r2SCAN shifted to the HSE06 gap gives BaWO4 (space group I41/amd) a refractive index at long wavelengths of 1.78, an electronic permittivity of 3.18, a refractive index at 589 nm of 1.81, a birefringence at long wavelengths of 0.078, a birefringence at 589 nm of 0.083 and a Abbe number of 42. In the lab, BaWO4 (I41/a) shows a refractive index of 1.84. r2SCAN+rVV10 shifted to the HSE06 gap predicts that monoclinic K3NpS6Sr2 (space group C2/m) has a refractive index at long wavelengths of 2.11, an electronic permittivity of 4.47, a refractive index at 589 nm of 2.28, a birefringence at long wavelengths of 0.094, a birefringence at 589 nm of 0.153 and an onset of direct absorption at 1 per μm of 2.46 eV. r2SCAN+U shifted to the HSE06 gap gives triclinic F12Li3Na3Ti2 (space group P-1) a refractive index at long wavelengths of 1.42, an electronic permittivity of 2.01, a refractive index at 589 nm of 1.43, a Abbe number of 75, an onset of direct absorption at 1 per μm of 8.05 eV and a calculated onset above band gap of 4.70 eV. r2SCAN+rVV10 shifted to the HSE06 gap predicts that triclinic C19H14Cl2O2 (space group P-1) has a refractive index at long wavelengths of 1.79, an electronic permittivity of 3.20, a refractive index at 589 nm of 1.83, a birefringence at long wavelengths of 0.256, a birefringence at 589 nm of 0.285 and a Abbe number of 24. r2SCAN shifted to the HSE06 gap predicts that orthorhombic BiGaMgS4 (space group Imma) has a refractive index at long wavelengths of 2.79, an electronic permittivity of 7.81, a refractive index at 589 nm of 3.23, a birefringence at long wavelengths of 0.109, a birefringence at 589 nm of 0.169 and an onset of direct absorption at 1 per μm of 1.96 eV. r2SCAN shifted to the HSE06 gap gives tetragonal F4K2O2Te (space group I4/m) a refractive index at long wavelengths of 1.50, an electronic permittivity of 2.25, a refractive index at 589 nm of 1.51, a birefringence at long wavelengths of 0.089, a birefringence at 589 nm of 0.095 and a Abbe number of 61. r2SCAN shifted to the HSE06 gap gives Mg2AlO2(BO3) (space group Pbam) a refractive index at long wavelengths of 1.67, an electronic permittivity of 2.79, a refractive index at 589 nm of 1.68, a birefringence at long wavelengths of 0.029, a birefringence at 589 nm of 0.030 and a Abbe number of 80. r2SCAN shifted to the HSE06 gap + spin-orbit coupling predicts that monoclinic In3SbTe6 (space group P21/m) has a refractive index at long wavelengths of 4.53, an electronic permittivity of 20.6, a refractive index at 589 nm of 4.00, a birefringence at long wavelengths of 0.561, a birefringence at 589 nm of 0.474 and an onset of direct absorption at 1 per μm of 0.50 eV. r2SCAN shifted to the HSE06 gap gives Rb2RhF8 (space group C2/m) a refractive index at long wavelengths of 1.57, an electronic permittivity of 2.45, a refractive index at 589 nm of 1.62, a birefringence at long wavelengths of 0.120, a birefringence at 589 nm of 0.140 and an onset of direct absorption at 1 per μm of 2.35 eV. r2SCAN+U shifted to the HSE06 gap gives triclinic Fe10O11 (space group P-1) a refractive index at long wavelengths of 2.29, an electronic permittivity of 5.22, a refractive index at 589 nm of 2.73, a birefringence at long wavelengths of 0.118, a birefringence at 589 nm of 0.682 and an onset of direct absorption at 1 per μm of 1.70 eV. r2SCAN+rVV10 shifted to the HSE06 gap gives orthorhombic C7H7IO (space group Pca21) a refractive index at long wavelengths of 1.80, an electronic permittivity of 3.26, a refractive index at 589 nm of 1.85, a birefringence at long wavelengths of 0.318, a birefringence at 589 nm of 0.356 and a Abbe number of 23. r2SCAN shifted to the HSE06 gap + spin-orbit coupling predicts that monoclinic AgBiS3Sr (space group P21/m) has a refractive index at long wavelengths of 2.87, an electronic permittivity of 8.25, a refractive index at 589 nm of 3.34, a birefringence at long wavelengths of 0.101, a birefringence at 589 nm of 0.193 and an onset of direct absorption at 1 per μm of 1.82 eV. r2SCAN shifted to the HSE06 gap predicts that trigonal B12H12Pb (space group P31c) has a refractive index at long wavelengths of 1.94, an electronic permittivity of 3.75, a refractive index at 589 nm of 1.99, a birefringence at long wavelengths of 0.013, a birefringence at 589 nm of 0.014 and a Abbe number of 27. r2SCAN+rVV10 shifted to the HSE06 gap gives rucklidgeite (PbBi2Te4) (space group R-3m) a refractive index at long wavelengths of 4.95, an electronic permittivity of 24.5, a refractive index at 589 nm of 7.55, a birefringence at long wavelengths of 0.135, a birefringence at 589 nm of 1.227 and an onset of direct absorption at 1 per μm of 1.19 eV. r2SCAN shifted to the HSE06 gap gives orthorhombic LaS3V (space group Pnma) a refractive index at long wavelengths of 3.22, an electronic permittivity of 10.3, a refractive index at 589 nm of 2.62, a birefringence at long wavelengths of 0.236, a birefringence at 589 nm of 0.934 and an onset of direct absorption at 1 per μm of 1.05 eV. r2SCAN+U+rVV10 shifted to the HSE06 gap predicts that NaTl2MnBr6 (space group P-1) has a refractive index at long wavelengths of 2.36, an electronic permittivity of 5.55, a refractive index at 589 nm of 1.90, a birefringence at long wavelengths of 0.313, a birefringence at 589 nm of 0.307 and an onset of direct absorption at 1 per μm of 1.07 eV. r2SCAN+U shifted to the HSE06 gap gives orthorhombic CoO5Sn2 (space group Cmcm) a refractive index at long wavelengths of 1.92, an electronic permittivity of 3.69, a refractive index at 589 nm of 1.97, a birefringence at long wavelengths of 0.061, a birefringence at 589 nm of 0.069 and an onset of direct absorption at 1 per μm of 3.45 eV. r2SCAN+rVV10 shifted to the HSE06 gap gives Cs6OBr4 (space group R-3c) a refractive index at long wavelengths of 1.69, an electronic permittivity of 2.85, a refractive index at 589 nm of 1.72, a birefringence at long wavelengths of 0.000, a birefringence at 589 nm of 0.001 and a Abbe number of 27. r2SCAN shifted to the HSE06 gap gives cubic F6InNaRb2 (space group Fm-3m) a refractive index at long wavelengths of 1.44, an electronic permittivity of 2.09, a refractive index at 589 nm of 1.45, a Abbe number of 95, an onset of direct absorption at 1 per μm of 8.06 eV and a calculated onset above band gap of 0.28 eV. r2SCAN+rVV10 shifted to the HSE06 gap predicts that triclinic C16H32CuN14O6 (space group P-1) has a refractive index at long wavelengths of 1.64, an electronic permittivity of 2.69, a refractive index at 589 nm of 1.66, a birefringence at long wavelengths of 0.229, a birefringence at 589 nm of 0.250 and a Abbe number of 40. r2SCAN+rVV10 shifted to the HSE06 gap predicts that rhombohedral BiLuSe3 (space group R3m) has a refractive index at long wavelengths of 3.22, an electronic permittivity of 10.4, a refractive index at 589 nm of 3.97, a birefringence at long wavelengths of 0.141, a birefringence at 589 nm of 0.443 and an onset of direct absorption at 1 per μm of 1.70 eV. r2SCAN shifted to the HSE06 gap + spin-orbit coupling gives hexagonal BiBrTe (space group P63mc) a refractive index at long wavelengths of 3.44, an electronic permittivity of 11.8, a refractive index at 589 nm of 3.66, a birefringence at long wavelengths of 0.590, a birefringence at 589 nm of 0.247 and an onset of direct absorption at 1 per μm of 0.80 eV. r2SCAN shifted to the HSE06 gap predicts that rhombohedral CaO6Rh2Te (space group R3) has a refractive index at long wavelengths of 2.81, an electronic permittivity of 7.92, a refractive index at 589 nm of 3.20, a birefringence at long wavelengths of 0.186, a birefringence at 589 nm of 0.269 and an onset of direct absorption at 1 per μm of 2.52 eV. r2SCAN shifted to the HSE06 gap predicts that monoclinic MnO6PaPt (space group C2/c) has a refractive index at long wavelengths of 2.58, an electronic permittivity of 6.68, a refractive index at 589 nm of 2.98, a birefringence at long wavelengths of 0.138, a birefringence at 589 nm of 0.352 and an onset of direct absorption at 1 per μm of 2.26 eV. r2SCAN shifted to the HSE06 gap predicts that monoclinic ordered OsAs0.5P1.5 (space group Pm) has a refractive index at long wavelengths of 3.86, an electronic permittivity of 14.9, a refractive index at 589 nm of 4.50, a birefringence at long wavelengths of 0.403, a birefringence at 589 nm of 0.536 and an onset of direct absorption at 1 per μm of 1.72 eV. r2SCAN+rVV10 shifted to the HSE06 gap gives monoclinic Br2FInSn (space group P21/m) a refractive index at long wavelengths of 2.35, an electronic permittivity of 5.52, a refractive index at 589 nm of 2.54, a birefringence at long wavelengths of 0.332, a birefringence at 589 nm of 0.442 and a Abbe number of 8.6. r2SCAN shifted to the HSE06 gap gives orthorhombic Cu2MgS2Se2Si (space group Fmm2) a refractive index at long wavelengths of 2.49, an electronic permittivity of 6.20, a refractive index at 589 nm of 2.66, a birefringence at long wavelengths of 0.107, a birefringence at 589 nm of 0.136 and an onset of direct absorption at 1 per μm of 2.51 eV. r2SCAN shifted to the HSE06 gap predicts that cubic CsO6Se2Y (space group Pa-3) has a refractive index at long wavelengths of 1.80, an electronic permittivity of 3.25, a refractive index at 589 nm of 1.83, a Abbe number of 40, an onset of direct absorption at 1 per μm of 5.64 eV and a calculated onset above band gap of 0.07 eV. r2SCAN+U shifted to the HSE06 gap predicts that cubic CrF6KRb2 has a refractive index at long wavelengths of 1.45, an electronic permittivity of 2.12, a refractive index at 589 nm of 1.46, a Abbe number of 88, an onset of direct absorption at 1 per μm of 8.81 eV and a calculated onset above band gap of 2.78 eV. r2SCAN+rVV10 shifted to the HSE06 gap predicts that KPaBr5 (space group C2/c) has a refractive index at long wavelengths of 1.76, an electronic permittivity of 3.09, a refractive index at 589 nm of 1.79, a birefringence at long wavelengths of 0.059, a birefringence at 589 nm of 0.064 and a Abbe number of 35. r2SCAN shifted to the HSE06 gap predicts that tetragonal InMgO4Rh (space group P4122) has a refractive index at long wavelengths of 2.16, an electronic permittivity of 4.67, a refractive index at 589 nm of 2.25, a birefringence at long wavelengths of 0.010, a birefringence at 589 nm of 0.016 and a Abbe number of 16. r2SCAN+rVV10 shifted to the HSE06 gap gives triclinic C20H16N2O8 (space group P-1) a refractive index at long wavelengths of 1.86, an electronic permittivity of 3.46, a refractive index at 589 nm of 1.98, a birefringence at long wavelengths of 0.434, a birefringence at 589 nm of 0.593 and a Abbe number of 6.4.